Computed values

[r²SCAN+rVV10] RbCaPuCl6 [P-31c]: absolute local spin moment on Pu including SOC = 4.55 μB, total spin mag. moment incl. SO coupling = 4.86 μB per formula unit
[rVV10] Mg2Al2S3Te2 [P-3m1], ultrathin sheet, 2-layer stack: cleavage energy = 0.33 J m-2
[r2SCAN meta-GGA] NaMgIrO4 [Imma]: Vzz at the Na nucleus = 0.44 ×10²¹ V/m², asymmetry parameter of the electric field gradient at Na = 0.75, Na NQCC (absolute value) = 1.11 MHz, highest ν_NQR(Na) = 0.605 MHz, Vzz at the Mg nucleus = -1.39 ×10²¹ V/m², asymmetry parameter of the electric field gradient at Mg = 0.46
[r²SCAN+rVV10 with HSE06 band edges] zinc-blende zinc telluride (110) deposited on delafossite cuprous chromite (1-102), fit 2: VBM of ZnTe relative to CuCrO2 = 0.762 eV, CBM of ZnTe relative to CuCrO2 = -0.465 eV
[r2SCAN meta-GGA] LaScNi4Ga2 [P-6m2]: bulk elastic modulus = 103 GPa
[HSE06 hybrid DFT] rutile GeO2 [P42/mnm], N on O's site next to a vacancy of O (remark: shallow levels aren't counted): lowest stable charge state = -1 e
[r²SCAN+rVV10] HfGeTe4 [Cmc21], at 1.5 GPa: atomic volume = 28.3 Å³ per atom [measured: HfGeTe4 (Cmc21) at ambient pressure: volume 29.03 Å³/atom (290 K, diffraction)]
[r²SCAN shifted to the HSE06 gap] RbAgCO3 [Ibca]: real part of the refractive index for E ∥ a at 589 nm = 1.79, refractive index for 589 nm light polarised parallel to the b-axis = 1.81, n (E ∥ c, λ = 589 nm) = 1.86
[r2SCAN meta-GGA] Ba2TlP2 [Cmc2_1]: crystal density = 5.449 g cm⁻³, mean nearest-neighbour (NN) spacing = 2.955 Å, lattice parameter along the a axis = 4.488 Å, b = 17.01 Å, c-axis lattice parameter = 8.639 Å, avg. NN distance at the Tl site (3 neighbors) = 2.787 Å
[r2SCAN meta-GGA] Co2Pd8Pt [C2/m]: theoretical band-gap energy (incl. SOC) = 0.00 eV
[r2SCAN meta-GGA] YPd8Au2 [C2/m]: Drude plasma frequency = 3.80 eV, root-mean-square Fermi velocity = 3.77 ×10⁵ m/s, ρ·λ = 15.9 ×10⁻¹⁶ Ω m², smallest intraband plasma frequency = 3.38 eV, max. plasma freq. = 4.18 eV, ρλ along the most favorable axis = 14.4 ×10⁻¹⁶ Ω m²
[r²SCAN+rVV10] SrRhSn [P4/nmm]: unscreened Drude plasma energy = 3.37 eV, unscreened plasma energy (minimum over polarisation directions) = 3.07 eV, lowest plasmon energy = 11.83 eV, plasmonic quality factor −ε1/ε2 at 633 nm = 0.28, opaque-surface solar absorptance α_sol = 50 %, daylight transmission at 10 nm thickness = 36 %
[r2SCAN meta-GGA] Rb2Li2PtO4 [C2/m]: lowest zone-center optical phonon frequency (negative if imaginary) = 65.68 cm^-1, mean electronic dielectric constant ε∞ = 4.294, directionally averaged long-wavelength refractive index = 2.072
[r²SCAN+SOC] Cu4Sn [I4/m]: mean density of states in a window of roughly ±0.4 eV centred on EF = 0.247 states/eV per atom
[r2SCAN meta-GGA] CoIr6Ga5 [Immm]: site-resolved magnetic moment (Co) = 2.07 μB
[r2SCAN meta-GGA] BaMgZn4Al2 [R-3m]: unscreened Drude plasma energy = 5.17 eV, unscreened plasma energy (minimum over polarisation directions) = 3.28 eV, lowest plasmon energy = 11.11 eV, plasmonic quality factor −ε1/ε2 at 633 nm = 0.25, opaque-surface solar absorptance α_sol = 34 %, daylight transmission at 10 nm thickness = 17 %
[r2SCAN meta-GGA] Mg5Ag4Ga4 [I4/m]: Ag 4d projected DOS at the Fermi level (states/eV per Ag atom) = 0.044, Ga 4s projected DOS at the Fermi level (states/eV per Ga atom) = 0.11, Ga 4p projected DOS at the Fermi level (states/eV per Ga atom) = 0.38
[r2SCAN meta-GGA] Sr2Pt2ZnAl [Ibam]: Drude plasma frequency = 4.02 eV, root-mean-square Fermi velocity = 5.70 ×10⁵ m/s, ρ·λ = 18.5 ×10⁻¹⁶ Ω m², smallest intraband plasma frequency = 1.84 eV, max. plasma freq. = 4.80 eV, ρλ along the most favorable axis = 13.1 ×10⁻¹⁶ Ω m²
[r2SCAN meta-GGA] (100) Ba2Rh3IrGe4 surface [P-4m2], outermost layer BaRhIrGe2, subsurface BaRh2Ge2: E_vac − EF = 3.81 eV
[r²SCAN+rVV10] Cs2NiTe2 [Cmmm]: atomic volume = 35.2 Å³ per atom
[DFT (PBEsol)] Pd6Sn2Te [P-62m], neutral Pd-on-Sn antisite, 27-atom cell, from the pure elements (remark: doubtful): energy of formation = 1.33 eV
[r2SCAN meta-GGA] Sr2Ag(BO3)2 [C2/m]: average second-order on-site IFC of Ag atoms = 216 N/m, average second-order on-site IFC of Sr atoms = 102 N/m, average second-order on-site IFC of B atoms = 596 N/m, average second-order on-site IFC of O atoms = 286 N/m
[r2SCAN meta-GGA] Ta4W [R-3m], -3% [11-20] uniaxial strain: lowest zone-center optical phonon frequency (negative if imaginary) = 128.1 cm^-1
[r2SCAN meta-GGA] Si3Ge2Sn [I-4m2], -2.4% [001] uniaxial strain (remark: without LO-TO splitting): maximum zone-center phonon frequency (no LO-TO splitting) = 463 cm^-1